We ran rVV10 on Ge4SF6 (R3) (at 4.5 GPa) and found that its lowest optical phonon at the zone centre (negative if imaginary) is 77.70 cm⁻¹.
When hexagonal Sc2MgC (P6_3/mmc) is calculated with DFT-r2SCAN, the colour CIELAB (L*) is 72, the colour CIELAB (a*) is 1, the colour CIELAB (b*) is 5 and the colour CIELAB (C*) is 5.
When AgVF6 (C2/m) is calculated with DFT-r2SCAN, the volume is 14.4 Å³/atom.
We ran r2SCAN with HSE06 band edges on C replacing O in rhombohedral magnesium orthotellurate (Mg3TeO6) (R3) (Wyckoff site 9b, x = 0.04, y = 0.7, z = 0.77, growth conditions minimizing the defect formation energy) (remark: further charges may be stable) and found that its formation energy with Fermi level in mid gap is 6.90 eV.
When Fe replacing Y in cubic pyrochlore yttrium digermanate is calculated with r2SCAN with HSE06 band edges, the unpaired electrons (charge +1) is 4, the unpaired electrons (charge 0) is 5 and the unpaired electrons (charge -1) is 4.
When malayaite (CaSnSiO5) is calculated with vdW-DF2, the volume is 13.1 Å³/atom. As measured, it has a volume of 12.17 Å³/atom (diffraction).
We ran BLYP on tetragonal LaCoGe3 (I4mm) and found that its formation energy is -0.48 eV/atom.
We ran DFT-r2SCAN on NaAgPuS3 (P21/m) and found that its calculated least direct gap is 0.49 eV and its calculated band gap with spin-orbit coupling is 0.32 eV.
When the dilute limit of Si doping in B2 rhodium aluminide (Pm-3m) is calculated with DFT-r2SCAN (remark: it replaces Al), the heat of solution at saturation is 0.48 eV and the change of volume is -1.2 Å³ per solute atom.
We ran DFT-r2SCAN on the (10-10) surface of GdAuIn (P-62m) (ending in Gd over Au) and found that its outer atoms move out from slab middle (Gd) is -0.18 Å.
We ran DFT-r2SCAN on tetragonal Hf3Co2Zn (P4/mmm) and found that its states at the Fermi level per eV per atom of its element (Hf 5d) is 0.50, its states at the Fermi level per eV per atom of its element (Co 3d) is 0.14 and its states at the Fermi level per eV per atom of its element (Zn 3d) is 0.010.
When antimony-121 Mössbauer spectra of trigonal SrMn2Sb2 (P-3m1) is calculated with r2SCAN+rVV10, the isomer shift against InSb (Sb) is 1.63 mm/s, the quadrupole coupling (Sb) is 0.73 mm/s, the field gradient Vzz (Sb) is -1.67 ×10²¹ V/m² and the field gradient's asymmetry (Sb) is 0.00.